Computed values

Calculations on GaPSe4 in P-42c, no. 112 with r²SCAN+rVV10 yield a lattice thermal conductivity along the most conductive direction at room temperature (BTE, r2SCAN) of 2.39 W m-1 K-1. Calculations on InP2N4 in P-62m, no. 189 (temperature: 300) with r2SCAN yield a lattice thermal conductivity along the most conductive direction at room temperature (BTE, r2SCAN) of 34.32 W m-1 K-1, an isotope-pure κ_ph at room temperature, averaged over directions (BTE, r2SCAN) of 27.65 W m-1 K-1, a Γ_4ph/Γ_total of heat-carrying phonons at room temperature (r2SCAN, BTE) of 3.5 %, a r2SCAN BTE mean free path Λ_50 at 50% thermal conductivity accumulation at room temperature of 379.5 nm, a lattice thermal conductivity along the a axis at room temperature from the Boltzmann transport equation with r2SCAN of 34.32 W m-1 K-1 and a κ_L along b at room temperature (r2SCAN, phonon BTE) of 34.32 W m-1 K-1. Calculations on molybdenum(IV) telluride in R-3m, no. 166 (temperature: 300) with r²SCAN+rVV10 yield a lattice thermal conductivity along the most conductive direction at room temperature (BTE, r2SCAN) of 26.06 W m-1 K-1, an isotope-pure κ_ph at room temperature, averaged over directions (BTE, r2SCAN) of 18.94 W m-1 K-1, a Γ_4ph/Γ_total of heat-carrying phonons at room temperature (r2SCAN, BTE) of 3.6 %, a r2SCAN BTE mean free path Λ_50 at 50% thermal conductivity accumulation at room temperature of 90.2 nm, a lattice thermal conductivity along the a axis at room temperature from the Boltzmann transport equation with r2SCAN of 26.06 W m-1 K-1 and a κ_L along b at room temperature (r2SCAN, phonon BTE) of 26.06 W m-1 K-1. Experimentally, MoTe2 (P63/mmc) has a thermal conductivity of 19 W/(m K) (single crystal, in the basal plane, 300 K, beam-offset TDTR). With r²SCAN+rVV10, we obtain for AlSi8As in R3m (temperature: 300, grain: 20) a lattice thermal conductivity along the most conductive direction at room temperature (BTE, r2SCAN) of 79.37 W m-1 K-1, an isotope-pure κ_ph at room temperature, averaged over directions (BTE, r2SCAN) of 66.30 W m-1 K-1, a Γ_4ph/Γ_total of heat-carrying phonons at room temperature (r2SCAN, BTE) of 7.1 %, a r2SCAN BTE mean free path Λ_50 at 50% thermal conductivity accumulation at room temperature of 200.3 nm, a lattice thermal conductivity along the a axis at room temperature from the Boltzmann transport equation with r2SCAN of 79.37 W m-1 K-1 and a κ_L along b at room temperature (r2SCAN, phonon BTE) of 79.37 W m-1 K-1. With r²SCAN+rVV10, we obtain for CaSn4Te5 in I4/mmm, no. 139 a lattice thermal conductivity along the most conductive direction at room temperature (BTE, r2SCAN) of 1.73 W m-1 K-1. With r2SCAN, we obtain for zinc-blende BeSe in F-43m a lattice thermal conductivity along the most conductive direction at room temperature (BTE, r2SCAN) of 99.84 W m-1 K-1 and a relative increase in r²SCAN κ_lat at room temperature on removing phonon-isotope scattering of 138.74 %. With r2SCAN, we obtain for 3R-copper aluminum dioxide (temperature: 300, grain: 20) a lattice thermal conductivity along the most conductive direction at room temperature (BTE, r2SCAN) of 76.08 W m-1 K-1, an isotope-pure κ_ph at room temperature, averaged over directions (BTE, r2SCAN) of 63.86 W m-1 K-1, a Γ_4ph/Γ_total of heat-carrying phonons at room temperature (r2SCAN, BTE) of 8.7 %, a r2SCAN BTE mean free path Λ_50 at 50% thermal conductivity accumulation at room temperature of 84.1 nm and a phonon thermal conductivity along the c axis at room temperature from r2SCAN Boltzmann transport calculations of 76.08 W m-1 K-1. As measured, it has a thermal conductivity of 3.5 W/(m K) (delafossite, 298 K). With r2SCAN, we obtain for YbTa2O6 in Pnma, no. 62 (temperature: 300) a lattice thermal conductivity along the most conductive direction at room temperature (BTE, r2SCAN) of 10.12 W m-1 K-1, an isotope-pure κ_ph at room temperature, averaged over directions (BTE, r2SCAN) of 7.09 W m-1 K-1, a Γ_4ph/Γ_total of heat-carrying phonons at room temperature (r2SCAN, BTE) of 4.3 %, a r2SCAN BTE mean free path Λ_50 at 50% thermal conductivity accumulation at room temperature of 21.5 nm, a lattice thermal conductivity along the a axis at room temperature from the Boltzmann transport equation with r2SCAN of 5.74 W m-1 K-1 and a κ_L along b at room temperature (r2SCAN, phonon BTE) of 10.12 W m-1 K-1. Calculations on ZnBe2Se3 in Cc with r2SCAN yield a lattice thermal conductivity along the most conductive direction at room temperature (BTE, r2SCAN) of 20.40 W m-1 K-1. With r²SCAN+rVV10, we obtain for Zn2InPSe2 in R3m, no. 160 (temperature: 300) a lattice thermal conductivity along the most conductive direction at room temperature (BTE, r2SCAN) of 13.79 W m-1 K-1, an isotope-pure κ_ph at room temperature, averaged over directions (BTE, r2SCAN) of 13.83 W m-1 K-1, a Γ_4ph/Γ_total of heat-carrying phonons at room temperature (r2SCAN, BTE) of 17.3 %, a r2SCAN BTE mean free path Λ_50 at 50% thermal conductivity accumulation at room temperature of 116.4 nm, a lattice thermal conductivity along the a axis at room temperature from the Boltzmann transport equation with r2SCAN of 13.79 W m-1 K-1 and a κ_L along b at room temperature (r2SCAN, phonon BTE) of 13.79 W m-1 K-1. Calculations on NaGaSb4 in Pnma, no. 62 (temperature: 300) with r²SCAN+rVV10 yield a lattice thermal conductivity along the most conductive direction at room temperature (BTE, r2SCAN) of 1.50 W m-1 K-1, an isotope-pure κ_ph at room temperature, averaged over directions (BTE, r2SCAN) of 0.80 W m-1 K-1, a Γ_4ph/Γ_total of heat-carrying phonons at room temperature (r2SCAN, BTE) of 17.4 %, a r2SCAN BTE mean free path Λ_50 at 50% thermal conductivity accumulation at room temperature of 8.0 nm, a lattice thermal conductivity along the a axis at room temperature from the Boltzmann transport equation with r2SCAN of 0.47 W m-1 K-1 and a κ_L along b at room temperature (r2SCAN, phonon BTE) of 1.50 W m-1 K-1. With r²SCAN+rVV10, we obtain for Rb2HgZn2GeTe6 in C2/c, no. 15 (temperature: 300) a lattice thermal conductivity along the most conductive direction at room temperature (BTE, r2SCAN) of 0.33 W m-1 K-1, an isotope-pure κ_ph at room temperature, averaged over directions (BTE, r2SCAN) of 0.29 W m-1 K-1, a Γ_4ph/Γ_total of heat-carrying phonons at room temperature (r2SCAN, BTE) of 22.2 %, a r2SCAN BTE mean free path Λ_50 at 50% thermal conductivity accumulation at room temperature of 6.5 nm, a lattice thermal conductivity along the a axis at room temperature from the Boltzmann transport equation with r2SCAN of 0.33 W m-1 K-1 and a κ_L along b at room temperature (r2SCAN, phonon BTE) of 0.33 W m-1 K-1. With r2SCAN, we obtain for Be2SiO4 in I-42d (temperature: 300) a lattice thermal conductivity along the most conductive direction at room temperature (BTE, r2SCAN) of 85.63 W m-1 K-1, an isotope-pure κ_ph at room temperature, averaged over directions (BTE, r2SCAN) of 86.29 W m-1 K-1, a Γ_4ph/Γ_total of heat-carrying phonons at room temperature (r2SCAN, BTE) of 2.0 %, a r2SCAN BTE mean free path Λ_50 at 50% thermal conductivity accumulation at room temperature of 124.4 nm, a lattice thermal conductivity along the a axis at room temperature from the Boltzmann transport equation with r2SCAN of 85.63 W m-1 K-1 and a κ_L along b at room temperature (r2SCAN, phonon BTE) of 85.63 W m-1 K-1. Calculations on Cu2CdSnSe2S2 in C2, no. 5 with r2SCAN yield a lattice thermal conductivity along the most conductive direction at room temperature (BTE, r2SCAN) of 4.58 W m-1 K-1.